First-principles data

CeAuN (P4/nmm) by DFT (r2SCAN) => energy above hull 4 meV/atom, cohesive energy 5.26 eV/atom, density 10.25 g/cm³, formation energy with spin-orbit coupling -1.181 eV/atom
Ca2BN2H (No. 62) by DFT (r2SCAN) (remark: without LO-TO splitting) => highest zone-center phonon 1818 cm-1
PtCa3O6 (No. 148) by DFT (r2SCAN) => rms displacement at 298 K (Ca, c) 0.089 Å, rms displacement at 298 K (Ca, perpendicular to c) 0.079 Å, rms displacement at 298 K (Pt, c) 0.067 Å, rms displacement at 298 K (Pt, perpendicular to c) 0.060 Å, rms displacement at 298 K (O, c) 0.093 Å, rms displacement at 298 K (O, perpendicular to c) 0.086 Å
Zn2PdSr2 (No. 12) by DFT (r2SCAN) (remark: metallic, and in good metals electrons carry most of the heat) => bulk over shear modulus 2.68, longitudinal sound speed 3.26 km/s, transverse sound speed 1.63 km/s, mean sound speed 1.83 km/s, Debye temperature 183 K, minimum lattice thermal conductivity 0.41 W/(m K)
Ba2ZnAl4Si3 (P-4m2) by DFT (r2SCAN) => field gradient Vzz (Ba) -2.13 ×10²¹ V/m², field gradient's asymmetry (Ba) 0.06, quadrupole coupling size (Ba) 12.2 MHz, highest NQR line (Ba) 6.08 MHz, field gradient Vzz (Zn) -5.24 ×10²¹ V/m², field gradient's asymmetry (Zn) 0.00
Ga7Pd4La3 (No. 12) by DFT (r2SCAN) => permittivity at 633 nm (ε1) -10, permittivity at 633 nm (ε2) 23
PbNa4Si2S6 (No. 5) by r2SCAN shifted to the HSE06 gap + SOC => refractive index at 589 nm (perpendicular to the ab plane) 2.35, refractive index at 589 nm (along b) 2.47, refractive index at 589 nm (along a) 2.47
Ga2SiS (No. 122) by DFT (PBEsol) => shear modulus (Hill average) 35.58 GPa, Young's modulus (Hill average) 91.07 GPa, elastic constant C11 99.04 GPa, elastic constant C12 56.57 GPa, elastic constant C13 51.36 GPa, elastic constant C33 103.7 GPa
orthorhombic FeBiO3 by DFT (PBEsol) (remark: not the ground state) => density of states within about 0.4 eV of the Fermi level 0.624 states/eV per atom, spin polarisation near the Fermi level -56.03 %, largest spin moment on one atom 2.850 μB [observed: FeBiO3 (rhombohedrally distorted perovskite, R3c): ordered moment 4.11 μB (single crystal, for Fe)]
LiOH (No. 129) by r2SCAN+rVV10 => layer strain when freed 0.6 %, layer spacing in the crystal 4.17 Å, shortest contact between layers 2.53 Å
Co2Al9(101)/PtSb(10-10) interface by r2SCAN+rVV10 => work of separation 2.04 J/m², shortest distance across 2.39 Å, contact potential -0.43 eV
LaPdAu3 (P21/m) by DFT (r2SCAN) => quadrupole coupling size (Pd) 185 MHz, highest NQR line (Pd) 54.5 MHz
PdP3O9 (No. 2), at 600 K by DFT (r2SCAN) => lattice thermal conductivity (a) 2.1 W/(m K), lattice thermal conductivity (b) 2.2 W/(m K), lattice thermal conductivity (c) 2.6 W/(m K)
Sn2PtRuTa2 (No. 122), Sb_Sn center by hybrid DFT (HSE06) (remark: further charges may be stable) => transition level above valence band (+1/0) 1.44 eV, transition level below conduction band (+1/0) 0.00 eV
In5HfY4 (No. 123) by DFT (r2SCAN) => states at the Fermi level per eV per atom of its element (Y 4d) 0.54, states at the Fermi level per eV per atom of its element (Hf 5d) 0.77, states at the Fermi level per eV per atom of its element (In 5s) 0.055, states at the Fermi level per eV per atom of its element (In 5p) 0.18
ZnNb2Hf2 (No. 139) by PBEsol + SOC => superconducting gap 0.93 meV, gap spread 36 %, London penetration depth 52 nm, coherence length 50 nm, Sommerfeld coefficient with phonon enhancement 24 mJ/(K² mol of formula units), states of both spins at Fermi level 1.12 per eV per atom
SnInHf4C2 (No. 187) by DFT (r2SCAN) => elastic constant (C11) 282 GPa, elastic constant (C12) 74.3 GPa, elastic constant (C13) 77.5 GPa, elastic constant (C33) 269 GPa, elastic constant (C44) 96.9 GPa
Ag2NaCl4 (No. 74) by r2SCAN+rVV10 => absorption of a small sphere in water (400 to 700 nm) 6.5 μm²/μm³, absorption of a small sphere in water (700 to 1350 nm) 23 μm²/μm³
MnWYSi2 (No. 119) by DFT (r2SCAN) => formation energy -0.50 eV/atom
scheelite HfGeO4, Ge_i center by DD-RSH-CAM => transition level above valence band (+4/+2) 4.35 eV, transition level below conduction band (+4/+2) 3.28 eV, transition level above valence band (+2/+1) 4.94 eV, transition level below conduction band (+2/+1) 2.69 eV, transition level above valence band (+1/0) 5.00 eV, transition level below conduction band (+1/0) 2.62 eV
Zn2Mg9Ba (No. 141) by DFT (r2SCAN) => absorption of a small sphere in water (400 to 700 nm) 9.8 μm²/μm³, absorption of a small sphere in water (700 to 1350 nm) 2.4 μm²/μm³
C9H3Cl4NO2 (No. 19) by r2SCAN+rVV10 => mean Bader basin volume (C) 8.3 Å³, mean Bader basin volume (H) 5.6 Å³, mean Bader basin volume (O) 17.6 Å³, mean Bader basin volume (N) 15.4 Å³, mean Bader basin volume (Cl) 29.4 Å³
α-CdP2, n-type conduction by HSE06 + SOC => highest power factor over relaxation time (300 K) 9.6 ×10¹⁰ W/(m K² s), highest power factor over relaxation time (600 K) 26 ×10¹⁰ W/(m K² s), highest power factor over relaxation time (900 K) 42 ×10¹⁰ W/(m K² s)
NiGeSe (No. 29) by DFT (r2SCAN) => nearest neighbours (Ni–Ge) 2.39 Å, nearest neighbours (Ni–Se) 2.40 Å